Calculated properties

| formula | symmetry | system | method | remark | calculated band gap [eV] | experimental value |
|---|---|---|---|---|---|---|
| BiIrTe | R3 | - | rev-vdW-DF2 | - | 0.39 | - |
| Cs₂PtI₆ | Fm-3m | - | HSE06 | - | 1.33 | optical gap 1.3 eV (powder, UV-vis-NIR with integrating sphere) |
| TbAuIn | P6₃/mmc | no spin | r2SCAN | 4f levels left out | 0.00 | - |
| double perovskite Sr₂CrOsO₆ | R-3 | - | r2SCAN | - | 1.00 | - |
| GaSnSbO₆ | Cm | - | HSE06 | - | 3.16 | - |
| Ba₂ZnN₂ | I4/mmm | - | DD-r²SCANH with spin-orbit coupling | - | 1.47 | - |
| Sn₂OICl | Cmme | - | HSE06 | - | 1.84 | - |
| chalcopyrite BeSiAs₂ | - | - | evGW0 | - | 1.97 | - |
| Na₂MgAlF₇ | Imma | - | HSE06 | - | 9.19 | - |
| h-BN | P63/mmc | - | r2SCAN | - | 4.10 | band gap 6.0 eV (hexagonal, direct) |
| L12 ScAl₃ | Pm-3m | +2.4% biaxial strain in the (111) plane, other dimensions held | PBE | - | 0.00 | - |
| KCu₂Hg₄ | P4/mmm | - | r²SCAN+rVV10 | - | 0.00 | - |
| La₂In | P6₃/mmc | no spin | r²SCAN+rVV10 | - | 0.00 | - |
| MgAlF₅ | Immm | start: r²SCAN | GW (G0W0 from r²SCAN) | - | 12.29 | - |
| KNaSb2O6 | I-42m | - | HSE06 | - | 1.85 | - |
| Li₅Ni₃N₃ | P-62m | - | r²SCAN+rVV10 | - | 0.00 | - |
| ZrCuSi2 | P4/nmm | - | r2SCAN | - | 0.00 | - |
| rocksalt RbBr | - | - | GW (G0W0 from PBE) | - | 6.93 | band gap 7.4 eV (rocksalt) |
| TaNb3C4 | Pm-3m | - | PW91 | - | 0.00 | - |
| Nb₃Ru₂Al | P4/mmm | - | vdW-DF-C09 | - | 0.00 | - |
| Cs2RbHgF5 | Pmm2 | - | HSE06 | - | 3.64 | - |
| Sn3(PO4)2 | P21/c | - | r²SCAN+rVV10 | - | 2.70 | - |
| rocksalt MgSe | Fm-3m | - | GW (G0W0 from PBEsol) | - | 2.87 | MgSe (zinc blende, F-43m): band gap 4.05 eV (300 K) |
| PbMg₂N₂ | P-3m1 | - | PBE | - | 0.00 | - |